Simulation summary

r²SCAN gives LaPd4Zn in No. 65 (-4.5% biaxial strain in the (100) plane) a volume of 17.4 Å³ per atom.
r²SCAN gives Rb2PtBr2F4 in No. 139 a volume of 22.2 Å³ per atom.
r2SCAN+U predicts that Nd2CoMnO6 in No. 12 has a volume of 11.5 Å³ per atom.
PET-MAD-S 1.6 (machine-learned potential) predicts that PbCl2F in No. 139 has a volume of 32.8 Å³ per atom.
vdW-DF2 gives Sc4Zr2In2ON in I4/mmm a volume of 19.0 Å³ per atom.
r²SCAN gives cubic barium zirconate in No. 221 a volume of 14.9 Å³ per atom. Measurements on it find a volume of 14.73 Å³/atom (diffraction).
LDA gives rocksalt indium monotelluride (at 1.5 GPa) a volume of 27.7 Å³ per atom. Experiment gives InTe (Fm-3m) at ambient pressure a volume of 29.22 Å³/atom (diffraction).
r²SCAN gives NiRu4Ir4 in No. 139 a volume of 13.6 Å³ per atom.
r²SCAN predicts that Ni3CoO7 in P-1 has a volume of 8.8 Å³ per atom.
MS-PBEl predicts that ordered Cs0.6Li0.4I in No. 44 has a volume of 46.8 Å³ per atom.
r2SCAN+rVV10 gives BiCuSnSe3 in No. 11 a volume of 25.2 Å³ per atom.
r²SCAN predicts that CaPd3Cu8 in No. 156 has a volume of 13.5 Å³ per atom.